DFT results

With LDA, we obtain for a freestanding sheet of 4Hb-TaS2 (2 layers thick) (remark: doubtful) a workfunction of 6.19 eV. When TaS2 (P-3m1) is measured, the work function is 5.2 eV.